formula, space group, system, measured, theory, calculated energy band gap [eV]
La2IrCuC, P4/mmm, -, -, DFT-r2SCAN, 0.0
Mo2TiSi2C5, P3m1, -, -, DFT (LDA), 0.0
cubic TiV2Mo, "Fm-3m, No. 225", -, -, r2SCAN+rVV10, 0.0
rhombohedral Ca3Sb2S4Te2, "R-3m, No. 166", -1.5% equibiaxial strain in (0001), -, rVV10, 1.2
cubic K2MgMnF6, "Fm-3m, No. 225", -, -, DFT-HSE06, 5.7
monoclinic NaFeV2O7, "C2, No. 5", -, -, DFT-HSE06, 3.7
alpha-GeSe, Pnma, -, band gap 1.2 eV (optical), GW (G0W0@r2SCAN), 1.3
triclinic CsHI6, "P-1, No. 2", -, -, r2SCAN+rVV10, 1.7
NaSrBeF5, C2/c, -, -, DFT-HSE06, 8.6
monoclinic C2H6O2N4, "P2_1/c, No. 14", -, -, DFT-HSE06, 4.5
rhombohedral IrPtCu2, "R-3m, No. 166", -, -, DFT-r2SCAN, 0.0
USn3, P4/mmm, +4.5% biaxial strain in the (110) plane, "unstrained USn3 (Pm-3m): band gap 0 eV (a metal, no gap)", DFT-HSE06, 0.0
monoclinic Sr4Ca8Mg, "C2/m, No. 12", -, -, DFT-r2SCAN, 0.0
trigonal MnSb10Te7, "P-3m1, No. 164", -, -, r2SCAN+rVV10, 0.0
monoclinic Ba6RhPd3, "P2_1/c, No. 14", -, -, DFT-r2SCAN, 0.0
rhombohedral Y3NO3, "R-3m, No. 166", -, -, DFT-PBEsol, 2.1